Within r2SCAN, SrSiF6 in Fm-3m is found to have an electronic permittivity of 1.74, a lowest optical vibration at Γ of -30 cm⁻¹ and a highest vibration at Γ, with the longitudinal shift of 822 cm⁻¹.

Zr2Al3 in Fdd2 was studied in r2SCAN, where its volume equals 19 Å³/atom.

Within r²SCAN+rVV10, TlCl3 (thallium(III) chloride) in Pnnm is found to have an energy of formation of -0.9 eV/atom. As measured, TlCl3 (C2/m) has a formation enthalpy of -315.06 kJ/mol (298 K).

Within r2SCAN, GdIrSn in P-62m is found to have a density of 12.08 g/cm³, a cohesive energy of 5.67 eV/atom and a states at Fermi level of 0.54 per eV per atom.

Within PBEsol, stishovite (SiO2) in P42/mnm is found to have a bulk modulus of 292 GPa. In the lab, SiO2 (P42/mnm) shows a bulk modulus of 309.9 GPa (rutile-type (stishovite), 300 K, X-ray diffraction in diamond anvil cell).

Within r2SCAN, AuIn5Bi in I4mm is found to have a shear modulus of 6 GPa and a Young's modulus of 18 GPa.

MgPdP in F-43m was studied in r2SCAN, where its density equals 5.28 g/cm³, its energy above competing phases equals 156 meV/atom, its cohesive energy equals 3.62 eV/atom and its states at Fermi level equals 0.46 per eV per atom.

SrCO3 in P41212 was studied in HSE06, where its calculated band gap equals 7.1 eV.

Cs2Os2Mo6O27 in P-3 was studied in r²SCAN+U, where its energy of formation equals -1.7 eV/atom.

CaO (calcium oxide) (uniaxial strain ∥ [111]: +1.6%) was studied in PBEsol, where its volume equals 14 Å³/atom. Measurements on unstrained CaO (Fm-3m) find a volume of 13.94 Å³/atom (298 K, diffraction).

Within r2SCAN, LaYNi3 in Aem2 is found to have an energy of formation of -0.3 eV/atom.

L12 scandium trialuminide was studied in r2SCAN, where its bulk modulus equals 94 GPa. Measurements on ScAl3 (Pm-3m) find a bulk modulus of 91.5 GPa (L12 ordered cubic, 298 K).